First-principles data

r²SCAN predicts that orthorhombic Y2Ir5Ga4 (Fmmm) has an E_above_hull of 75 meV atom⁻¹, a cohesion energy of 5.71 eV atom⁻¹, a N(EF) of 0.50 per eV per atom, a Sommerfeld parameter γ from the bare DOS at EF of 13.0 mJ/(mol K²), a mass per unit volume of 11.9 g/cm³ and a formation energy per atom including spin-orbit coupling of -0.682 eV atom⁻¹. r²SCAN gives Zr6CuAs2 (P-62m) an E_above_hull of 21 meV atom⁻¹, a cohesion energy of 5.60 eV atom⁻¹, a N(EF) of 0.82 per eV per atom, a Sommerfeld parameter γ from the bare DOS at EF of 17.46 mJ/(mol K²) and a mass per unit volume of 7.10 g/cm³. r²SCAN gives monoclinic NaPbTi2O6 (C2/c) an E_above_hull of 114 meV atom⁻¹, a cohesion energy of 5.52 eV atom⁻¹, a N(EF) of 0.16 per eV per atom, a Sommerfeld parameter γ from the bare DOS at EF of 3.8 mJ/(mol K²), a mass per unit volume of 4.67 g/cm³ and a formation energy per atom including spin-orbit coupling of -2.454 eV atom⁻¹. harmonic phonons in HSE06 (as a correction to r2SCAN's, with PBEsol's Born charges) predicts that hexagonal Li3O2 (P6_3/mmc) (element: O) has a HSE06 zero-point energy of 72.1 meV atom⁻¹, a vibrational contribution to the entropy at T = 298 K at the HSE06 level of 77.0 J/(mol K), a harmonic vibrational specific heat Cv at T = 298 K calculated with HSE06 of 92.5 J/(mol K), a phonon band centre ωav of O at the HSE06 level of 335 cm^-1 and an average O force constant calculated with the HSE06 hybrid functional of 123 N/m. r²SCAN gives trigonal YPdPtIn (P-3m1) an E_above_hull of 7 meV atom⁻¹, a cohesion energy of 5.06 eV atom⁻¹, a N(EF) of 0.55 per eV per atom, a Sommerfeld parameter γ from the bare DOS at EF of 5.24 mJ/(mol K²), a mass per unit volume of 10.37 g/cm³ and a formation energy per atom including spin-orbit coupling of -0.969 eV atom⁻¹. r2SCAN+U predicts that monoclinic Ag2CuFeF7 (C2/c) has a S_vib at 50 K of 50 J/(mol K), a S_vib at 100 K of 123 J/(mol K), a S_vib at 200 K of 248 J/(mol K), a S_vib at 298 K of 339 J/(mol K), a S_vib at 600 K of 517 J/(mol K) and a S_vib at 1000 K of 654 J/(mol K). a learned potential, harmonic, at constant volume, without any electrons' part, on a structure that the potential relaxed and DFT didn't predicts that rhombohedral MgMnF6 (R-3) has a lattice specific heat Cv at 298 K (harmonic phonons, ML potential) of 155.2 J/(mol K). r²SCAN gives orthorhombic Ta3N5 (Cmcm) an average atomic volume at room temperature of 12.88 A^3/atom, a density ρ at room temperature of 9.88 g/cm³, a static bulk modulus of 259 GPa, a bulk modulus of elasticity at 0 K of 254 GPa, a bulk modulus of elasticity at room temperature of 252 GPa and an isobaric heat capacity at room temperature of 145.6 J/(mol K). Measurements on it find a volume of 12.82 Å³/atom (diffraction) and a density of 9.85 g/cm³. PBEsol+DMFT gives monoclinic Ru2O5 (C2/m) an electronic heat capacity coefficient of 6.055 mJ/(mol K²). r²SCAN predicts that LaSeS (I4/mmm) has an E_above_hull of 49 meV atom⁻¹, a cohesion energy of 5.19 eV atom⁻¹, a N(EF) of 0.17 per eV per atom, a Sommerfeld parameter γ from the bare DOS at EF of 1.17 mJ/(mol K²) and a mass per unit volume of 5.71 g/cm³. r²SCAN gives cubic Mn2CoAl (F-43m) an E_above_hull of 29 meV atom⁻¹, a cohesion energy of 3.98 eV atom⁻¹, a N(EF) of 0.22 per eV per atom, a Sommerfeld parameter γ from the bare DOS at EF of 2.12 mJ/(mol K²) and a mass per unit volume of 6.54 g/cm³. r²SCAN predicts that monoclinic Fe4Co (C2/m) has an E_above_hull of 26 meV atom⁻¹, a cohesion energy of 4.76 eV atom⁻¹, a N(EF) of 0.44 per eV per atom, a Sommerfeld parameter γ from the bare DOS at EF of 5.15 mJ/(mol K²) and a mass per unit volume of 8.14 g/cm³. r²SCAN gives orthorhombic Rb2TiO3 (Cmce) a S_vib at 50 K of 27.0 J/(mol K), a S_vib at 100 K of 70.2 J/(mol K), a S_vib at 200 K of 136.2 J/(mol K), a S_vib at 298 K of 183.0 J/(mol K), a S_vib at 600 K of 276.0 J/(mol K) and a S_vib at 1000 K of 349.8 J/(mol K). r²SCAN predicts that tetragonal LaAu6Al (P4/mmm) has an E_above_hull of 73 meV atom⁻¹, a cohesion energy of 3.98 eV atom⁻¹, a N(EF) of 0.34 per eV per atom, a Sommerfeld parameter γ from the bare DOS at EF of 6.32 mJ/(mol K²), a mass per unit volume of 13.54 g/cm³ and a formation energy per atom including spin-orbit coupling of -0.483 eV atom⁻¹. r²SCAN predicts that hexagonal La3Pt2CuIn3 (P-62m) has an E_above_hull of 0.0 meV atom⁻¹, a cohesion energy of 4.73 eV atom⁻¹, a N(EF) of 0.52 per eV per atom, a Sommerfeld parameter γ from the bare DOS at EF of 10.98 mJ/(mol K²), a mass per unit volume of 9.41 g/cm³ and a formation energy per atom including spin-orbit coupling of -0.910 eV atom⁻¹. r2SCAN+rVV10 gives Ag3VSe4 (P-43m) a S_vib at 50 K of 69.6 J/(mol K), a S_vib at 100 K of 144.0 J/(mol K), a S_vib at 200 K of 255.2 J/(mol K), a S_vib at 298 K of 328.8 J/(mol K), a S_vib at 600 K of 464.0 J/(mol K) and a S_vib at 1000 K of 564.8 J/(mol K). r2SCAN+U gives monoclinic NaVF4 (P2_1/c) an isochoric heat capacity CV at T = 50 K of 23.4 J/(mol K), an isochoric heat capacity CV at T = 100 K of 61.2 J/(mol K), an isochoric heat capacity CV at T = 200 K of 105.6 J/(mol K), an isochoric heat capacity CV at T = 298 K of 125.4 J/(mol K), an isochoric heat capacity CV at T = 600 K of 142.8 J/(mol K) and an isochoric heat capacity CV at T = 1000 K of 147.0 J/(mol K). r²SCAN predicts that rhombohedral Ba2Mg15In2 (R-3m) has an E_above_hull of 18 meV atom⁻¹, a cohesion energy of 1.95 eV atom⁻¹, a N(EF) of 0.30 per eV per atom, a Sommerfeld parameter γ from the bare DOS at EF of 13.5 mJ/(mol K²) and a mass per unit volume of 2.89 g/cm³. r²SCAN predicts that TaNiGe (Pnma) has a lowest zone-center optical phonon frequency (negative if imaginary) of 70.55 cm^-1, an isotropically averaged linear thermal expansion coefficient (TEC) at room temperature of 8.346 10⁻⁶/K, a mode-averaged Grüneisen parameter at room temperature of 1.945, an isobaric heat capacity at room temperature of 71.67 J/(mol K) and an entropy at 298.15 K of 95.64 J/(mol K). r²SCAN gives orthorhombic Pd5Pt4Zn (Pmmm) an E_above_hull of 35 meV atom⁻¹, a cohesion energy of 4.61 eV atom⁻¹, a N(EF) of 1.37 per eV per atom, a Sommerfeld parameter γ from the bare DOS at EF of 32.3 mJ/(mol K²), a mass per unit volume of 15.36 g/cm³ and a formation energy per atom including spin-orbit coupling of -0.147 eV atom⁻¹. PBEsol+DMFT gives ZrHfRu2 (P4/mmm) an electronic heat capacity coefficient of 2.396 mJ/(mol K²). r2SCAN+rVV10 gives hexagonal Pt2PTe2 (P6_3/mmc) an E_above_hull of 246 meV atom⁻¹, a cohesion energy of 4.44 eV atom⁻¹, a N(EF) of 0.51 per eV per atom, a Sommerfeld parameter γ from the bare DOS at EF of 6.00 mJ/(mol K²), a mass per unit volume of 10.52 g/cm³ and a formation energy per atom including spin-orbit coupling of -0.257 eV atom⁻¹. r²SCAN predicts that tetragonal Hf2NbRu3 (P4/mmm) has an E_above_hull of 34 meV atom⁻¹, a cohesion energy of 6.99 eV atom⁻¹, a N(EF) of 0.57 per eV per atom, a Sommerfeld parameter γ from the bare DOS at EF of 7.98 mJ/(mol K²), a mass per unit volume of 12.67 g/cm³ and a formation energy per atom including spin-orbit coupling of -0.652 eV atom⁻¹. PBEsol+DMFT gives tetragonal LaRuSi (P4/nmm) an electronic heat capacity coefficient of 5.259 mJ/(mol K²). PBEsol+DMFT predicts that FePtSe4 (P21/c) (on the lattice of FeNiSe4) has an electronic heat capacity coefficient of 12.882 mJ/(mol K²). r²SCAN predicts that C11b MoSi2 has a S_vib at 50 K of 0.9 J/(mol K), a S_vib at 100 K of 8.7 J/(mol K), a S_vib at 200 K of 34.8 J/(mol K), a S_vib at 298 K of 57.9 J/(mol K), a S_vib at 600 K of 105.6 J/(mol K) and a S_vib at 1000 K of 142.8 J/(mol K). As measured, it has a standard entropy of 65.1 J/(mol K) (298 K). PBEsol+DMFT predicts that 2H-NbSe2 (+1.5% uniaxial strain parallel to [1-100]) has an electronic heat capacity coefficient of 8.736 mJ/(mol K²). In experiments on unstrained NbSe2 (2H, P63/mmc), the Sommerfeld coefficient is 18.51 mJ/(mol K²). r2SCAN+rVV10 gives orthorhombic La2AgGeSe5 (Cmc2_1) an E_above_hull of 94 meV atom⁻¹, a cohesion energy of 4.62 eV atom⁻¹, a N(EF) of 0.05 per eV per atom, a Sommerfeld parameter γ from the bare DOS at EF of 1.08 mJ/(mol K²) and a mass per unit volume of 6.31 g/cm³. r²SCAN gives rhombohedral NiTe2Br (R-3m) an E_above_hull of 61 meV atom⁻¹, a cohesion energy of 2.92 eV atom⁻¹, a N(EF) of 0.39 per eV per atom, a Sommerfeld parameter γ from the bare DOS at EF of 3.72 mJ/(mol K²), a mass per unit volume of 6.75 g/cm³ and a formation energy per atom including spin-orbit coupling of -0.289 eV atom⁻¹. r²SCAN predicts that ScSi (Pnma) has a lowest zone-center optical phonon frequency (negative if imaginary) of 149.6 cm^-1, an isotropically averaged linear thermal expansion coefficient (TEC) at room temperature of 9.079 10⁻⁶/K, a mode-averaged Grüneisen parameter at room temperature of 1.428, an isobaric heat capacity at room temperature of 44.90 J/(mol K) and an entropy at 298.15 K of 46.06 J/(mol K). Experimentally, ScSi (Cmcm) has a linear thermal expansion coefficient of 9.4 10⁻⁶/K (293 to 853 K). r2SCAN+rVV10 predicts that amorphous Sb27In9Se54S10 (remark: a learned potential made the glass) has a vibrational contribution to the entropy at room temperature of 5.15 k_B per atom and a zero point energy EZP of 24.0 meV atom⁻¹. r²SCAN gives monoclinic ScUZr2N4 (P2/m) an E_above_hull of 40 meV atom⁻¹, a cohesion energy of 6.91 eV atom⁻¹, a N(EF) of 0.28 per eV per atom, a Sommerfeld parameter γ from the bare DOS at EF of 5.36 mJ/(mol K²), a mass per unit volume of 8.63 g/cm³ and a formation energy per atom including spin-orbit coupling of -1.920 eV atom⁻¹.